DFT results

crystal  space group  case  theory  remark  calculated band gap [eV]  measured
K7Cu3O8  P-1  -  HSE  -  2.6  -
Cs3Hg2F7  I4/mmm  -  HSE  -  3.1  -
Mn2GaCr3O8  R-3m  -  HSE  -  3.9  -
KBa3(CN2)(N3)F4  Cmme  -  HSE  -  4.3  -
ZnBeO2  Pna2_1  -  vdW-DF3-opt2  -  2.9  -
CdAlAsSe  R3m  -  HSE  -  2.0  -
Mg2SeS  P-4m2  -  HSE  -  3.8  -
Mg2Hg5STe6  R3m  -  GGA-PBEsol  -  0.0  -
C10H4F2O2S  Pnma  -  HSE06+D3  -  4.5  -
CuZn7Al7SnP8S8  R3m  -  r2SCANh  -  1.8  -
cubic dimagnesium stannide  -  -  GW (G₀W₀@HSE06)  -  0.5  band gap = 0.33 eV (C1)
Al5P4Sb  R3m  (0001) biaxial strain, ε = +0.5%  MGGAC  -  0.7  -
InVO4  Cmcm  -  r²SCAN  -  3.6  -
rocksalt baria  Fm-3m  -  mTASK  -  3.8  band gap = 4.2 eV (single crystal)
MoGe  Pnma  -  r²SCAN  -  0.0  -
scandium monosilicate  I4_1/amd  -  mBJ  -  4.2  -
Ag4InGa  Cmcm  (100) biaxial strain, ε = -1.5%  HSE12s  -  0.0  -
Ba6Ge2NH  P2_1/c  -  HSE  -  0.9  -
Ta3Nb4Mn  P4/mmm  (110) surface plane, t_film = 6.8 Å  HSE  -  0.0  -
Nb2FeNi9  P4/mmm  -  r²SCAN  -  0.0  -
HgMoTe2  P6_3/mmc  -  G0W0 with spin-orbit coupling  -  1.0  -
SmTbBr3  C2/m  -  HSE  4f levels left out  1.1  -
Si2CGe  P-4m2  P = 10 GPa  HSE  -  0.0  -
Ba3SiCl2  Immm  (100) surface, 4.7 Å film  r²SCAN  -  0.4  -
K3Pb2TaS6  C2/m  -  HSE  -  1.8  -
Ti2Si2O7  C2/m  uniaxial strain ε = +1.5% along [010]  HSE  doubtful: the run may have ended in a false, metastable or unconverged electronic or spin state  0.0  -
zircon-type cerium(III) vanadate  -  -  SCAN  -  0.0  band gap = 1.8 eV (powder, diffuse reflectance)
Sn2ICl3  C2/m  -  HSE  -  3.1  -
Sc7AsS5  Cmcm  -  HSE  -  0.0  -
Ni2B  I4/mcm  +1.2% uniaxial strain along [001]  HSE  -  0.0  unstrained Ni2B (I4/mcm): band gap = 0 eV (metallic, no gap)
TaNiCo4  F-43m  -  mBEEF  -  0.0  -
HfNi2Sn2  P4/nmm  -  HSE  -  0.0  -